DFT results

Task: estimate the DFT (r2SCAN) result for cubic Li2PtCu (space group Fm-3m, #225).
Answer: D_calc 9.28 g cm⁻³, formation energy with respect to competing phases 120 meV per atom, crystal binding energy relative to isolated atoms 3.48 eV atom⁻¹ and DOS at the Fermi level 0.23 per eV per atom

Task: estimate the DFT (r2SCAN) result for cubic Nb2MnFe (space group Fm-3m, #225).
Answer: C11 334 GPa, C12 146 GPa and C44 66.9 GPa

In experiments on TaFeSb (F-43m), the band gap is 0.53 eV (room-temperature FTIR reflectance).
Task: estimate the hybrid DFT (HSE06) result for half-Heusler TaFeSb (space group F-43m, #216).
Answer: theoretical energy gap 1.59 eV

Task: estimate the DFT (r2SCAN) result for Ni2In3 on ZnO(000-1).
Answer: energy per unit interface area 1.21 J m-2

Task: estimate the DFT (r2SCAN) result for tetragonal BaSrOs2Ir2B4 (space group P-4m2, #115).
Answer: D_calc 9.80 g cm⁻³, crystal binding energy relative to isolated atoms 6.37 eV atom⁻¹ and DOS at the Fermi level 0.46 per eV per atom

Task: estimate the DFT (PBEsol) result for trigonal LaGa2SiGe (space group P3m1, #156).
Answer: theoretical energy gap 0.00 eV

Q: What does DFT (r2SCAN) give for β-LaSc3(BO3)4?
A: The closest B–O contact distance is 1.37 Å, the closest Sc–O contact distance is 2.06 Å and the closest La–O contact distance is 2.48 Å.

Q: What does DFT (r2SCAN) give for orthorhombic V6W5Al (space group Cmmm, #65)?
A: The unscreened plasma energy of the conduction electrons is 3.80 eV, the minimum Drude plasma frequency over polarization directions is 3.16 eV, the ħω of the lowest plasmon is 23.26 eV, the negative of the ratio of the real to the imaginary part of the permittivity at 633 nm is 0.08, the solar absorptance α_s (opaque) is 36 % and the daylight transmittance of a 10 nm film is 19 %.